## SrSi7N10 (space group Pc), holes
HSE06 with spin–orbit coupling results
(S²σ/τ)_max at T = 300 K: 9.1 ×10¹⁰ W/(m K² s)
(S²σ/τ)_max at T = 600 K: 15 ×10¹⁰ W/(m K² s)
(S²σ/τ)_max at T = 900 K: 18 ×10¹⁰ W/(m K² s)

## BaAl₂O(BO₃)₂ (space group No. 11)
HSE06 hybrid DFT results
computed minimum direct energy gap: 6.23 eV
measured: BaAl2O(BO3)2 (R32): optical gap 6.19 eV

## Rh₂Ge/Ga₂AsSb(001) Schottky contact
r²SCAN with HSE06 band edges results
remark: this method failed a lab check: a barrier's change between two contacts on one III–V crystal; this method failed a lab check: a barrier's change between two nitrides or other such compounds on Si or Ge
Ec − EF at the interface: 0.21 eV
EF − Ev at the interface: 0.20 eV

## AlSiPo (space group No. 166)
r²SCAN+rVV10 results
computed minimum direct energy gap: 1.07 eV
computed electronic band gap Eg with SOC included: 0.72 eV

## K₄PoSe (space group No. 123)
r²SCAN+rVV10 results
⟨q_Bader⟩(K): 0.77 e
⟨q_Bader⟩(Po): -1.51 e
⟨q_Bader⟩(Se): -1.57 e

## SrMg₅Ag₂ (space group No. 71)
r2SCAN meta-GGA results
⟨q_Bader⟩(Sr): 1.36 e
⟨q_Bader⟩(Mg): 1.01 e
⟨q_Bader⟩(Ag): -3.21 e

## Ta3MoCo2 (space group Fmm2)
r2SCAN meta-GGA results
interband ε2 at 3 eV: 23
interband ε2 at 5 eV: 14

## Ag₈CdIn₇Te₈S₇I (space group No. 1)
HSEsol results
computed energy gap: 0.97 eV

## ZrSe₂Br₂ (space group No. 12)
HSE06 hybrid DFT results
computed minimum direct energy gap: 1.94 eV
computed electronic band gap Eg with SOC included: 1.89 eV

## R-3c LaAlO3(11-20) on P-4m2 AlInAs2(100) [zincblende (110)]
r²SCAN+rVV10 with HSE06 band edges results
valence-band offset (film minus the substrate): -3.45 eV
conduction-band offset (film minus the substrate): 0.39 eV

## YMnSi (space group No. 129)
r2SCAN meta-GGA results
E_f: -0.67 eV/atom

## C12H8AgAsF6N4S (space group P-1)
r²SCAN+rVV10 results
E_f: -0.48 eV/atom

## Cs₃Pr₂PmS₆ (space group No. 12), point defect V_Pr, growth conditions most conducive to defect formation
r²SCAN+rVV10 with HSE06 band edges results
remark: further charges may be stable
formation energy (EF = Eg/2): 3.21 eV

## La6RuIr2Au (space group R3)
r2SCAN meta-GGA results
La 5d PDOS at EF (states/eV/La atom): 0.67
La 4f PDOS at EF (states/eV/La atom): 0.069
Ru 4d PDOS at EF (states/eV/Ru atom): 0.23
Ir 5d PDOS at EF (states/eV/Ir atom): 0.14
Au 5d PDOS at EF (states/eV/Au atom): 0.049

## NbWB₃ (space group No. 63)
r2SCAN meta-GGA results
Nb 4d PDOS at EF (states/eV/Nb atom): 0.54
W 5d PDOS at EF (states/eV/W atom): 0.69
B 2p PDOS at EF (states/eV/B atom): 0.080

## Sr3BP3 (space group P63/m), (0001) surface
r2SCAN meta-GGA results
surface energy: 0.47 J/m²

## CoRh₂Ga₄ (space group No. 166)
r2SCAN meta-GGA results
Co 3d PDOS at EF (states/eV/Co atom): 1.04
Rh 4d PDOS at EF (states/eV/Rh atom): 0.46
Ga 4s PDOS at EF (states/eV/Ga atom): 0.037
Ga 4p PDOS at EF (states/eV/Ga atom): 0.26

## Ba₂NF (space group No. 166)
r2SCAN meta-GGA results
electron effective mass in the ab plane: 0.57 m_0
conduction-band effective mass along c: 0.56 m_0

## copper aluminum disulfide (101) (I4̄2d)/bismuth dioxide (100) (C2/c) interface
r²SCAN+rVV10 with HSE06 band edges results
valence-band offset (film minus the substrate): 1.49 eV
conduction-band offset (film minus the substrate): 2.31 eV

## half-Heusler LaPdBi, point defect Te_Bi
HSE06 hybrid DFT results
remark: further charges may be stable
(0/+) level relative to the valence band maximum: 0.46 eV
(0/+) level's depth below the conduction band minimum: 0.01 eV

## RbCuO (space group I4/mmm)
r2SCAN meta-GGA results
temperature derivative of thermal pressure in the a direction at 300 K: 1.6 MPa/K
thermal pressure slope ∂Pth/∂T along b at 300 K: 1.6 MPa/K
thermal pressure coefficient along the c axis at 300 K: 2.0 MPa/K

## LaPdAu₁₁ (space group No. 12)
r2SCAN meta-GGA results
DOS at EF with SOC: 0.29 per eV per atom

## Sr₂MgUO₆ (space group No. 14), point defect Mg_U
HSE06 hybrid DFT results
(3−/−) level relative to the valence band maximum: 1.94 eV
(3−/−) level's depth below the conduction band minimum: 2.10 eV
(4−/3−) level relative to the valence band maximum: 2.05 eV
(4−/3−) level's depth below the conduction band minimum: 1.99 eV

## CaCrRuP₂ (space group No. 119)
r2SCAN meta-GGA results
net magnetization: 0.53 μ_B/atom

## β-Ga₂O₃ (space group No. 12), N_O-Ti_Ga complex
HSE06 hybrid DFT results
remark: N_O–Ti_Ga(+5) may not be converged; the host may rearrange around N_O–Ti_Ga(+5)
net spin magnetic moment ms at defect charge +5: 1 Bohr magnetons

## La₂OS₂ (space group No. 72)
r2SCAN meta-GGA results
energy above the hull (EAH): 26 meV/atom
E_coh per atom: 6.29 eV/atom
mass per unit volume: 5.26 g/cm^3

## Na₂CaThSe₄ (space group No. 10)
r²SCAN+rVV10 results
mean Bader basin volume V_Bader of Na: 9.7 Å3
mean Bader basin volume V_Bader of Ca: 13.8 Å3
mean Bader basin volume V_Bader of Th: 21.9 Å3
mean Bader basin volume V_Bader of Se: 39.4 Å3

## LaAuTeS (space group No. 166)
r²SCAN with spin–orbit coupling results
remark: The undoped crystal's own electrons and holes change the coefficient by 10 μV/K or more up to 10¹⁹ per cm³ at 300 K, up to 10²⁰ at 600 K and up to 10²⁰ at 900 K, and the second set's often at heavier doping and lower temperature too. Those values, of which some even have their sign reversed, hang on the gap, and on giving electrons and holes the same relaxation time. r2SCAN can close a real gap
intrinsic a-axis conductivity per unit relaxation time (σa/τ) at T = 300 K: 3.1 ×10¹⁸ per Ω m s
intrinsic a-axis conductivity per unit relaxation time (σa/τ) at T = 600 K: 7.1 ×10¹⁸ per Ω m s
intrinsic a-axis conductivity per unit relaxation time (σa/τ) at T = 900 K: 11 ×10¹⁸ per Ω m s
undoped electrical conductivity over relaxation time along the c axis at 300 K: 0.22 ×10¹⁸ per Ω m s
undoped electrical conductivity over relaxation time along the c axis at 600 K: 0.30 ×10¹⁸ per Ω m s
undoped electrical conductivity over relaxation time along the c axis at 900 K: 0.45 ×10¹⁸ per Ω m s

## Sb3AsS6 (space group Pmc21)
r²SCAN+rVV10 and r²SCAN results
centre of the most intense infrared absorption band: 100 cm-1
absolute infrared intensity of the most intense band: 3057 km/mol
infrared intensity sum: 7768 km/mol
highest polar LO phonon frequency: 371 cm-1

## Ag₃CdCl₈ (space group No. 12)
r²SCAN+rVV10 results
Vzz(Cd): 8.46 ×10²¹ V/m²
quadrupole asymmetry parameter for cadmium: 0.39

## C₉H₅N (space group No. 2), P = 4 GPa
r²SCAN+rVV10 results
average volume per atom: 8.8 Å³/atom
measured: C9H5N (P-1) at ambient pressure: volume 11.57 Å³/atom (173 K, diffraction)

## Li₂GeSe₃ (space group No. 9)
DFT (PBEsol) results
lowest optical-branch frequency at the BZ center (negative for an imaginary mode): 45.56 cm-1